Computed values

hybrid DFT (HSE06) predicts that BaPb3S4 (R-3m, No. 166) has a calculated least direct gap of 1.53 eV and a calculated band gap with spin-orbit coupling of 1.06 eV.
hybrid DFT (HSE06) gives BeGeN2 (Pm, No. 6) a calculated least direct gap of 4.83 eV, a density of 4.99 g/cm³ and an energy above competing phases of -151 meV/atom. Measurements on BeGeN2 (Pmc21) find a band gap of 4.9 eV (powder, diffuse reflectance).
hybrid DFT (HSE06) predicts that ordered LiGa0.5Al0.5O2 (R3m, No. 160) has a calculated least direct gap of 6.62 eV.
hybrid DFT (HSE06) predicts that AgCu4LuS4 (Pc, No. 7) has a calculated least direct gap of 2.10 eV, a density of 6.17 g/cm³ and an energy above competing phases of 49 meV/atom.
HSE06+D3 gives InLiSe (Pnma, No. 62) a calculated least direct gap of 0.74 eV and a density of 5.23 g/cm³.
HSE06+D3 gives CuGe2P3 (Cmc21) a calculated least direct gap of 1.37 eV, a density of 4.51 g/cm³ and an energy above competing phases of 16 meV/atom. As measured, CuGe2P3 (E1, F-43m) has an optical gap of 0.9 eV (powder, 300 K, diffuse reflection). As measured, CuGe2P3 (phase not stated) has a density of 4.318 g/cm³.
DFT (r2SCAN) predicts that Fe2S4Zn (I-4, No. 82) has a calculated least direct gap of 1.14 eV.
hybrid DFT (HSE06) gives Br3Cl (Pmmn, No. 59) a calculated least direct gap of 2.75 eV.
DFT-LDA predicts that Sc2ZrO5 (P-1) has a calculated least direct gap of 3.86 eV.
DFT (r2SCAN) gives AgHgLiO2 (Cc, No. 9) a calculated least direct gap of 0.92 eV.
hybrid DFT (HSE06) predicts that Cl2La2Si (R-3m, No. 166) has a calculated least direct gap of 0.83 eV.
r2SCAN+U predicts that Ba2CrO6U (Fm-3m, No. 225) has a calculated least direct gap of 1.72 eV.
hybrid DFT (HSE06) predicts that LaO3Y (Cm, No. 8) has a calculated least direct gap of 5.29 eV.
hybrid DFT (HSE06) gives AuLu2NaO4 (P-3m1, No. 164) a calculated least direct gap of 3.70 eV.
hybrid DFT (HSE06) gives Ba2PdTiO5 (Pmm2) a calculated least direct gap of 2.01 eV.
hybrid DFT (HSE06) gives CaI2In2Te2 (P3m1, No. 156) a calculated least direct gap of 1.82 eV.
hybrid DFT (HSE06) predicts that F6InKTl2 (Fm-3m, No. 225) has a calculated least direct gap of 5.96 eV, a density of 5.76 g/cm³ and an energy above competing phases of 25 meV/atom.
HSEsol gives BiCl6CuRb2 (Fm-3m, No. 225) a calculated least direct gap of 3.27 eV, a density of 3.97 g/cm³ and an energy above competing phases of 32 meV/atom.
hybrid DFT (HSE06) predicts that CdS4SiSr (Ama2, No. 40) has a calculated least direct gap of 3.94 eV.
hybrid DFT (HSE06) predicts that B2LaLuO6 (R-3, No. 148) has a calculated least direct gap of 6.86 eV, a density of 5.69 g/cm³ and an energy above competing phases of 25 meV/atom.
hybrid DFT (HSE06) gives ClI4InSn2 (Fmm2, No. 42) a calculated least direct gap of 2.10 eV.
hybrid DFT (HSE06) gives α-Li2O5Te2 a calculated least direct gap of 4.45 eV.
hybrid DFT (HSE06) predicts that Cl3Mg3Sb (Pm-3m, No. 221) has a calculated least direct gap of 2.58 eV.
r2SCAN+rVV10 gives AgCl5K4 (I4, No. 79) a calculated least direct gap of 3.71 eV.